Calculated properties

orthorhombic perovskite calcium zirconium oxide (CaZrO3); r²SCAN; vibrational entropy (50 K): 4.5 J/(mol K); vibrational entropy (100 K): 22.5 J/(mol K); vibrational entropy (200 K): 65.0 J/(mol K); vibrational entropy (298 K): 101.5 J/(mol K); vibrational entropy (600 K): 178.5 J/(mol K); vibrational entropy (1000 K): 240.0 J/(mol K); vs experiment: standard entropy = 100 J/(mol K) (orthorhombic)
BaZn2Sn2O7 (I4/mmm); r²SCAN; vibrational entropy (50 K): 20 J/(mol K); vibrational entropy (100 K): 76 J/(mol K); vibrational entropy (200 K): 187 J/(mol K); vibrational entropy (298 K): 277 J/(mol K); vibrational entropy (600 K): 463 J/(mol K); vibrational entropy (1000 K): 611 J/(mol K)
Na2TiCl4 (Pbam, no. 55); r2SCAN+U; vibrational entropy (50 K): 25.2 J/(mol K); vibrational entropy (100 K): 84.0 J/(mol K); vibrational entropy (200 K): 179.2 J/(mol K); vibrational entropy (298 K): 243.6 J/(mol K); vibrational entropy (600 K): 362.6 J/(mol K); vibrational entropy (1000 K): 450.8 J/(mol K)
Mg2Pd3Sb2 (R3m, no. 160); r²SCAN; energy above hull: 27 meV/atom; cohesive energy: 3.59 eV/atom; states at Fermi level: 0.39 per eV per atom; unenhanced Sommerfeld coefficient: 6.44 mJ/(mol K²); density: 7.74 g/cm³; formation energy with spin-orbit coupling: -0.609 eV/atom
Ti3Zn (I4/mmm); r²SCAN; energy above hull: 28 meV/atom; cohesive energy: 3.99 eV/atom; states at Fermi level: 0.87 per eV per atom; unenhanced Sommerfeld coefficient: 8.20 mJ/(mol K²); density: 5.36 g/cm³
MgMnIn4S8 (R3m, no. 160); r²SCAN; vibrational entropy (50 K): 46 J/(mol K); vibrational entropy (100 K): 140 J/(mol K); vibrational entropy (200 K): 309 J/(mol K); vibrational entropy (298 K): 433 J/(mol K); vibrational entropy (600 K): 665 J/(mol K); vibrational entropy (1000 K): 841 J/(mol K)
Sr2CaAu6 (P6/mmm, no. 191); r²SCAN; energy above hull: 19 meV/atom; cohesive energy: 3.68 eV/atom; states at Fermi level: 0.31 per eV per atom; unenhanced Sommerfeld coefficient: 6.57 mJ/(mol K²); density: 10.51 g/cm³; formation energy with spin-orbit coupling: -0.755 eV/atom
Si0.62Al0.38O0.85N0.64 glass; r2SCAN+rVV10 (remark: a learned potential made the glass); vibrational entropy at 300 K: 1.44 k_B per atom; zero-point energy: 103 meV/atom
MnGaAlSe4 (I-4); r2SCAN+rVV10; vibrational entropy (50 K): 32.2 J/(mol K); vibrational entropy (100 K): 88.2 J/(mol K); vibrational entropy (200 K): 177.8 J/(mol K); vibrational entropy (298 K): 240.1 J/(mol K); vibrational entropy (600 K): 357.0 J/(mol K); vibrational entropy (1000 K): 445.2 J/(mol K)
Bi2ZnZrO6 (Cc, no. 9); PET-MAD, harmonic, on a structure that the potential relaxed and DFT didn't; ratio of the lowest phonon gap's upper edge to its lower (1 if there is no gap) by a learned potential: 1.03; zero-point energy by a learned potential: 54.0 meV per atom; vibrational entropy at 298 K by a learned potential: 246 J/(mol K)
MoPt (P4/mmm, no. 123); PET-OMAD-S (machine-learned potential); entropy at 298.15 K: 69.98 J/(mol K)
Ni2PdS4 (Cmmm, no. 65); PBEsol+DMFT; electronic heat capacity coefficient γ: 11.732 mJ/(mol K²)
Y2Au3Al5 (Cmc21, no. 36), element: Al; r2SCAN, harmonic, at constant volume; harmonic heat capacity at 298 K by r2SCAN: 231 J/(mol K)
NiAlCrO4 (P4122, no. 91); r2SCAN+U; vibrational entropy (50 K): 2.1 J/(mol K); vibrational entropy (100 K): 14.0 J/(mol K); vibrational entropy (200 K): 54.6 J/(mol K); vibrational entropy (298 K): 96.6 J/(mol K); vibrational entropy (600 K): 196.0 J/(mol K); vibrational entropy (1000 K): 280.0 J/(mol K)
WPdSi (Pnma); PBEsol+DMFT; electronic heat capacity coefficient γ: 2.760 mJ/(mol K²)
NbWAu2 (Pmmm), on the lattice of NbWIr2; PBEsol+DMFT; electronic heat capacity coefficient γ: 9.788 mJ/(mol K²)
amorphous In20Ge17Te63; r2SCAN+rVV10 (remark: a learned potential made the glass); vibrational entropy at 300 K: 5.76 k_B per atom; zero-point energy: 19.1 meV/atom
pyrite-type ruthenium diselenide (RuSe2); PBEsol; mean linear thermal expansion coefficient at 300 K: 6.931 10⁻⁶/K; mean Grüneisen parameter at 300 K: 1.532; heat capacity at constant pressure at 300 K: 69.12 J/(mol K); entropy at 298.15 K: 80.34 J/(mol K); vs experiment: linear thermal expansion coefficient = 8.87 10⁻⁶/K (powder, 298 K, X-ray diffraction), heat capacity = 17.265 cal/(mol K) (298 K), standard entropy = 80.07 J/(mol K) (298.15 K, adiabatic calorimetry from 5 K)
LaNiGe (P63/mmc, no. 194); PBEsol+DMFT; electronic heat capacity coefficient γ: 10.260 mJ/(mol K²)
rutile NbO2 (P42/mnm); PBEsol+DMFT; electronic heat capacity coefficient γ: 4.182 mJ/(mol K²)
Ti6AgSb2 (P-62m, no. 189); r²SCAN; energy above hull: 118 meV/atom; cohesive energy: 4.28 eV/atom; states at Fermi level: 0.76 per eV per atom; unenhanced Sommerfeld coefficient: 16.20 mJ/(mol K²); density: 6.41 g/cm³; formation energy with spin-orbit coupling: -0.276 eV/atom
Ce5YP6 (C2/m); r²SCAN; energy above hull: 5 meV/atom; cohesive energy: 5.47 eV/atom; states at Fermi level: 1.07 per eV per atom; unenhanced Sommerfeld coefficient: 30.1 mJ/(mol K²); density: 5.31 g/cm³
AcAgPb (P63mc, no. 186); r²SCAN; energy above hull: 0.0 meV/atom; cohesive energy: 3.66 eV/atom; states at Fermi level: 0.10 per eV per atom; unenhanced Sommerfeld coefficient: 0.69 mJ/(mol K²); density: 9.97 g/cm³; formation energy with spin-orbit coupling: -0.606 eV/atom
Y5MgAl4 (P4/mmm); r²SCAN; energy above hull: 33 meV/atom; cohesive energy: 4.05 eV/atom; states at Fermi level: 0.44 per eV per atom; unenhanced Sommerfeld coefficient: 10.3 mJ/(mol K²); density: 3.96 g/cm³